Simulation summary

[r²SCAN] ordered Sr0.5Ca0.5TiN2 [No. 99]: vibrational entropy (50 K) = 4.4 J/(mol K), vibrational entropy (100 K) = 19.2 J/(mol K), vibrational entropy (200 K) = 51.6 J/(mol K), vibrational entropy (298 K) = 79.2 J/(mol K), vibrational entropy (600 K) = 139.2 J/(mol K), vibrational entropy (1000 K) = 187.6 J/(mol K)
[r²SCAN] Y3AlO6 [R-3]: vibrational entropy (50 K) = 7 J/(mol K), vibrational entropy (100 K) = 34 J/(mol K), vibrational entropy (200 K) = 109 J/(mol K), vibrational entropy (298 K) = 178 J/(mol K), vibrational entropy (600 K) = 329 J/(mol K), vibrational entropy (1000 K) = 451 J/(mol K)
[r2SCAN+rVV10] β-GeS2 [P21/c]: vibrational entropy (50 K) = 12.6 J/(mol K), vibrational entropy (100 K) = 31.8 J/(mol K), vibrational entropy (200 K) = 64.2 J/(mol K), vibrational entropy (298 K) = 88.8 J/(mol K), vibrational entropy (600 K) = 137.1 J/(mol K), vibrational entropy (1000 K) = 174.6 J/(mol K) [measured: GeS2 (phase not stated): standard entropy 87 J/(mol K) (298 K)]
[r²SCAN] La2ScInO6 [No. 14]: vibrational entropy (50 K) = 16 J/(mol K), vibrational entropy (100 K) = 60 J/(mol K), vibrational entropy (200 K) = 152 J/(mol K), vibrational entropy (298 K) = 227 J/(mol K), vibrational entropy (600 K) = 384 J/(mol K), vibrational entropy (1000 K) = 507 J/(mol K)
[r2SCAN+U] LiCrCl4 [Imma]: vibrational entropy (50 K) = 14.4 J/(mol K), vibrational entropy (100 K) = 49.2 J/(mol K), vibrational entropy (200 K) = 119.4 J/(mol K), vibrational entropy (298 K) = 171.0 J/(mol K), vibrational entropy (600 K) = 270.0 J/(mol K), vibrational entropy (1000 K) = 345.6 J/(mol K)
[r²SCAN] Ca2CuO3 [No. 71]: vibrational entropy (50 K) = 4.2 J/(mol K), vibrational entropy (100 K) = 24.6 J/(mol K), vibrational entropy (200 K) = 78.6 J/(mol K), vibrational entropy (298 K) = 123.6 J/(mol K), vibrational entropy (600 K) = 217.8 J/(mol K), vibrational entropy (1000 K) = 291.6 J/(mol K)
[r²SCAN] ordered Ba0.5Sr0.5MgSi [No. 99]: vibrational entropy (50 K) = 10.8 J/(mol K), vibrational entropy (100 K) = 33.6 J/(mol K), vibrational entropy (200 K) = 72.6 J/(mol K), vibrational entropy (298 K) = 99.6 J/(mol K), vibrational entropy (600 K) = 150.3 J/(mol K), vibrational entropy (1000 K) = 188.1 J/(mol K)
[r2SCAN+U] PtCrSbO6 [No. 102]: vibrational entropy (50 K) = 5.4 J/(mol K), vibrational entropy (100 K) = 27.9 J/(mol K), vibrational entropy (200 K) = 87.3 J/(mol K), vibrational entropy (298 K) = 142.2 J/(mol K), vibrational entropy (600 K) = 270.9 J/(mol K), vibrational entropy (1000 K) = 378.0 J/(mol K)
[r²SCAN] Na2Cu2Si4O11 [No. 2]: vibrational entropy (50 K) = 23 J/(mol K), vibrational entropy (100 K) = 82 J/(mol K), vibrational entropy (200 K) = 213 J/(mol K), vibrational entropy (298 K) = 327 J/(mol K), vibrational entropy (600 K) = 587 J/(mol K), vibrational entropy (1000 K) = 808 J/(mol K)
[r²SCAN] CaB2S4 [No. 66]: vibrational entropy (50 K) = 7.7 J/(mol K), vibrational entropy (100 K) = 34.3 J/(mol K), vibrational entropy (200 K) = 91.7 J/(mol K), vibrational entropy (298 K) = 139.3 J/(mol K), vibrational entropy (600 K) = 244.3 J/(mol K), vibrational entropy (1000 K) = 329.0 J/(mol K)
[r²SCAN] La3MnInS7 [No. 173]: vibrational entropy (50 K) = 47 J/(mol K), vibrational entropy (100 K) = 139 J/(mol K), vibrational entropy (200 K) = 294 J/(mol K), vibrational entropy (298 K) = 402 J/(mol K), vibrational entropy (600 K) = 604 J/(mol K), vibrational entropy (1000 K) = 755 J/(mol K)
[r²SCAN] GeSi64 [P-43m]: vibrational entropy (50 K) = 65 J/(mol K), vibrational entropy (100 K) = 286 J/(mol K), vibrational entropy (200 K) = 819 J/(mol K), vibrational entropy (298 K) = 1287 J/(mol K), vibrational entropy (600 K) = 2294 J/(mol K), vibrational entropy (1000 K) = 3088 J/(mol K)
[r²SCAN] Sc2CO [R-3m]: vibrational entropy (50 K) = 1.2 J/(mol K), vibrational entropy (100 K) = 9.6 J/(mol K), vibrational entropy (200 K) = 39.2 J/(mol K), vibrational entropy (298 K) = 66.8 J/(mol K), vibrational entropy (600 K) = 127.6 J/(mol K), vibrational entropy (1000 K) = 176.4 J/(mol K)
[r²SCAN] M'-type LuTaO4: vibrational entropy (50 K) = 9.6 J/(mol K), vibrational entropy (100 K) = 33.6 J/(mol K), vibrational entropy (200 K) = 82.2 J/(mol K), vibrational entropy (298 K) = 123.0 J/(mol K), vibrational entropy (600 K) = 211.8 J/(mol K), vibrational entropy (1000 K) = 284.4 J/(mol K)
[r²SCAN] AuGaCr4S8 [F-43m]: vibrational entropy (50 K) = 31 J/(mol K), vibrational entropy (100 K) = 99 J/(mol K), vibrational entropy (200 K) = 246 J/(mol K), vibrational entropy (298 K) = 361 J/(mol K), vibrational entropy (600 K) = 589 J/(mol K), vibrational entropy (1000 K) = 763 J/(mol K)
[r2SCAN+rVV10] BaGa2Se2S2 [No. 66]: vibrational entropy (50 K) = 35.0 J/(mol K), vibrational entropy (100 K) = 92.4 J/(mol K), vibrational entropy (200 K) = 183.4 J/(mol K), vibrational entropy (298 K) = 246.4 J/(mol K), vibrational entropy (600 K) = 363.3 J/(mol K), vibrational entropy (1000 K) = 451.5 J/(mol K)
[r2SCAN+U] Mn6SbO12 [No. 148]: vibrational entropy (50 K) = 15 J/(mol K), vibrational entropy (100 K) = 70 J/(mol K), vibrational entropy (200 K) = 213 J/(mol K), vibrational entropy (298 K) = 342 J/(mol K), vibrational entropy (600 K) = 627 J/(mol K), vibrational entropy (1000 K) = 859 J/(mol K)
[r²SCAN] L12 TiZn3: vibrational entropy (50 K) = 10.8 J/(mol K), vibrational entropy (100 K) = 43.2 J/(mol K), vibrational entropy (200 K) = 97.2 J/(mol K), vibrational entropy (298 K) = 134.0 J/(mol K), vibrational entropy (600 K) = 201.6 J/(mol K), vibrational entropy (1000 K) = 252.0 J/(mol K)
[r²SCAN] In4GeS4 [No. 205]: vibrational entropy (50 K) = 45.9 J/(mol K), vibrational entropy (100 K) = 116.1 J/(mol K), vibrational entropy (200 K) = 230.4 J/(mol K), vibrational entropy (298 K) = 310.5 J/(mol K), vibrational entropy (600 K) = 460.8 J/(mol K), vibrational entropy (1000 K) = 574.2 J/(mol K)
[r2SCAN+U] MgVO2 [No. 227]: vibrational entropy (50 K) = 0.8 J/(mol K), vibrational entropy (100 K) = 7.6 J/(mol K), vibrational entropy (200 K) = 34.0 J/(mol K), vibrational entropy (298 K) = 60.8 J/(mol K), vibrational entropy (600 K) = 120.8 J/(mol K), vibrational entropy (1000 K) = 169.2 J/(mol K)
[r2SCAN+rVV10] K3SbS3 [P213]: vibrational entropy (50 K) = 39.9 J/(mol K), vibrational entropy (100 K) = 106.4 J/(mol K), vibrational entropy (200 K) = 203.7 J/(mol K), vibrational entropy (298 K) = 268.1 J/(mol K), vibrational entropy (600 K) = 386.4 J/(mol K), vibrational entropy (1000 K) = 474.6 J/(mol K)
[r²SCAN] RuPS [P21/c]: vibrational entropy (50 K) = 1.2 J/(mol K), vibrational entropy (100 K) = 9.3 J/(mol K), vibrational entropy (200 K) = 34.2 J/(mol K), vibrational entropy (298 K) = 56.7 J/(mol K), vibrational entropy (600 K) = 103.8 J/(mol K), vibrational entropy (1000 K) = 140.7 J/(mol K)
[r2SCAN+rVV10] CdZnSe2 [R3m]: vibrational entropy (50 K) = 27.2 J/(mol K), vibrational entropy (100 K) = 65.2 J/(mol K), vibrational entropy (200 K) = 122.0 J/(mol K), vibrational entropy (298 K) = 159.2 J/(mol K), vibrational entropy (600 K) = 227.6 J/(mol K), vibrational entropy (1000 K) = 278.0 J/(mol K)
[r²SCAN] SrLaCuGaO5 [No. 8]: vibrational entropy (50 K) = 16.2 J/(mol K), vibrational entropy (100 K) = 60.3 J/(mol K), vibrational entropy (200 K) = 146.7 J/(mol K), vibrational entropy (298 K) = 215.1 J/(mol K), vibrational entropy (600 K) = 355.5 J/(mol K), vibrational entropy (1000 K) = 466.2 J/(mol K)
[r²SCAN] GaN [No. 136]: vibrational entropy (50 K) = 1.4 J/(mol K), vibrational entropy (100 K) = 7.0 J/(mol K), vibrational entropy (200 K) = 20.6 J/(mol K), vibrational entropy (298 K) = 33.0 J/(mol K), vibrational entropy (600 K) = 61.6 J/(mol K), vibrational entropy (1000 K) = 85.4 J/(mol K) [measured: GaN (P63mc): standard entropy 36.5 J/(mol K) (powder, 298 K, heat-capacity calorimetry)]
[r2SCAN+U] CaFe3O(PO4)3 [No. 11]: vibrational entropy (50 K) = 18 J/(mol K), vibrational entropy (100 K) = 76 J/(mol K), vibrational entropy (200 K) = 210 J/(mol K), vibrational entropy (298 K) = 330 J/(mol K), vibrational entropy (600 K) = 602 J/(mol K), vibrational entropy (1000 K) = 834 J/(mol K)
[r²SCAN] KAsO2 [No. 57]: vibrational entropy (50 K) = 12.8 J/(mol K), vibrational entropy (100 K) = 38.0 J/(mol K), vibrational entropy (200 K) = 79.2 J/(mol K), vibrational entropy (298 K) = 110.0 J/(mol K), vibrational entropy (600 K) = 172.0 J/(mol K), vibrational entropy (1000 K) = 220.8 J/(mol K)
[r²SCAN] SrSc2O4 [No. 63]: vibrational entropy (50 K) = 4.9 J/(mol K), vibrational entropy (100 K) = 25.9 J/(mol K), vibrational entropy (200 K) = 81.9 J/(mol K), vibrational entropy (298 K) = 132.3 J/(mol K), vibrational entropy (600 K) = 239.4 J/(mol K), vibrational entropy (1000 K) = 325.5 J/(mol K)
[r2SCAN+rVV10] Ca3Cu2O4Br2 [No. 139]: vibrational entropy (50 K) = 22 J/(mol K), vibrational entropy (100 K) = 82 J/(mol K), vibrational entropy (200 K) = 200 J/(mol K), vibrational entropy (298 K) = 288 J/(mol K), vibrational entropy (600 K) = 465 J/(mol K), vibrational entropy (1000 K) = 602 J/(mol K)
[r2SCAN+rVV10] Cs3TaSe4 [No. 62]: vibrational entropy (50 K) = 100.8 J/(mol K), vibrational entropy (100 K) = 199.2 J/(mol K), vibrational entropy (200 K) = 321.6 J/(mol K), vibrational entropy (298 K) = 396.8 J/(mol K), vibrational entropy (600 K) = 534.4 J/(mol K), vibrational entropy (1000 K) = 636.0 J/(mol K)
[r²SCAN] IrBiP [No. 14]: vibrational entropy (50 K) = 9.3 J/(mol K), vibrational entropy (100 K) = 31.2 J/(mol K), vibrational entropy (200 K) = 67.8 J/(mol K), vibrational entropy (298 K) = 93.6 J/(mol K), vibrational entropy (600 K) = 143.4 J/(mol K), vibrational entropy (1000 K) = 180.9 J/(mol K)
[r²SCAN] Bi4Ir2O11 [No. 2]: vibrational entropy (50 K) = 46 J/(mol K), vibrational entropy (100 K) = 129 J/(mol K), vibrational entropy (200 K) = 284 J/(mol K), vibrational entropy (298 K) = 408 J/(mol K), vibrational entropy (600 K) = 670 J/(mol K), vibrational entropy (1000 K) = 879 J/(mol K)